| formula | space group | case | theory | remark | volume [Å³ per atom] | measured |
|---|---|---|---|---|---|---|
| Al₄Hf₃Pt₂ | C2/m, #12 | - | r2SCAN meta-GGA | - | 17.2 | - |
| vanadium oxyphosphate (VPO₅) | C2/c, #15 | - | r2SCAN meta-GGA | doubtful: two programs disagree under PBEsol | 11.2 | VPO5 (Pnma): volume 11.87 Å³/atom (diffraction) |
| CrTi2S6 | C2/m | - | r2SCAN+rVV10 | - | 19.2 | - |
| nickel(II) niobate (NiNb₂O₆) | P321, #150 | - | r2SCAN+U | - | 11.0 | NiNb2O6 (Pbcn): volume 11.09 Å³/atom (diffraction) |
| SnSi3C2Ge2 | Cm | at 1.5 GPa | PET-OMat-S (machine-learned potential) | - | 16.2 | - |
| CuF₂K | R3̄m, #166 | - | SevenNet-l3i5 (machine-learned potential) | - | 21.3 | - |
| CrMn₃Na₄S₈ | C2/m, #12 | - | r2SCAN meta-GGA | - | 18.2 | - |
| La₃Mn₄Sn₄Sr | P4mm, #99 | - | r2SCAN meta-GGA | - | 26.9 | - |